When copper metasilicate (space group P1̄) is calculated with r2SCAN+U, the atomic volume is 11.2 Å3/atom. In experiments on CuSiO3 (R-3), the volume is 15.50 Å³/atom (diffraction). We ran r2SCAN+D4 on orthorhombic silicon diselenide and found that its atomic volume is 28.4 Å3/atom. In experiments on it, the volume is 28.28 Å³/atom (diffraction). When Ga₁₅MnY₁₆O₄₈ (space group P1̄) is calculated with r2SCANh, the atomic volume is 10.9 Å3/atom. We ran r2SCAN+rVV10 on a random alloy of Ga0.733Mn0.267Sb (space group F-43m) and found that its atomic volume is 28.7 Å3/atom.